The ionization potential of the Cm atom is 5.99 eV. Titanium (Ti)'s ionization potential is 6.83 eV. For cerium (Ce), the ionization potential is 5.54 eV. The measured ionization potential of osmium (Os) is 8.44 eV. The ionization potential of tungsten (W) is 7.86 eV. What is the ionization potential of polonium (Po)? It is 8.42 eV.